Simulation summary

compound, symmetry, system, theory, result, experiment
CeYSc2O6, "Pmn2_1, #31", -, r²SCAN+U, volume per atom 12.7 Å³ per atom, -
rock-salt ScN, "Fm-3m, #225", -, DFT-PBE, mass density 4.27 g/cm3; energy above the convex hull of competing phases -238 meV per atom; cohesion energy 6.60 eV/atom; density of states at the Fermi level 0.01 per eV per atom, "density = 4.21 g/cm³ (cubic, theoretical (fully dense) density), cohesive energy = 6.7 eV per atom (rock-salt)"
SrLaFeN2, "P4/nmm, #129", -, DFT (r2SCAN), magnetic moment per atom 0.00 μB per atom, -
defect chalcopyrite HgGa2Te4, "I-4, #82", -, DFT-PBEsol, effective mass of electrons 0.08 m₀, -
AuI2Cl, "I4/mcm, #140", spin polarization neglected, r²SCAN+rVV10, volume per atom 35.1 Å³ per atom, -
MgAlBO4, Pnma, -, hybrid DFT (HSE06), volume per atom 8.6 Å³ per atom, volume = 8.66 Å³/atom (diffraction)
CsClF2, "I4/mcm, #140", -, hybrid DFT (HSE06), calculated electronic band gap 5.38 eV, -
Ta6SnSb, "Pm-3, #200", -, DFT (LDA), ΔH_f -0.13 eV/atom, -
BaFe4O7, P-31c, -, r²SCAN+U, maximum atomic magnetic moment μ_max 3.95 μB; saturation magnetic polarisation J_s 0.00 T; FM stabilisation energy against the most favourable competing order -280 meV per magnetic atom, -
ZnSiN2, "R-3m, #166", under biaxial strain of -0.8% in the (0001) plane, DFT-PBEsol, effective mass of electrons 0.43 m₀, -
La2GeI2, "R-3m, #166", start: r²SCAN, GW (G0W0@r²SCAN), calculated electronic band gap 0.73 eV, -
Mg2Au4ZnPb, "P6_3/mmc, #194", -, DFT (r2SCAN), magnetic moment per atom 0.00 μB per atom, -
LaYAl2O6, "Imm2, #44", -, DFT-PBE, calculated electronic band gap 4.20 eV, -
B3 MgSe, -, -, PBE+D3, volume per atom 25.9 Å³ per atom, -
Pt3Ga, I4/mcm, -, PET-OMAD-S (machine-learned potential), Hill-averaged shear modulus G_H 64.28 GPa; isotropic Young's modulus in the Voigt–Reuss–Hill (VRH) scheme 175.8 GPa; C11 325.8 GPa; C12 144.9 GPa; C13 188.9 GPa; C33 297.8 GPa, -
V3Sb2, "R-3m, #166", -, DFT-PBEsol, volume per atom 17.3 Å³ per atom, -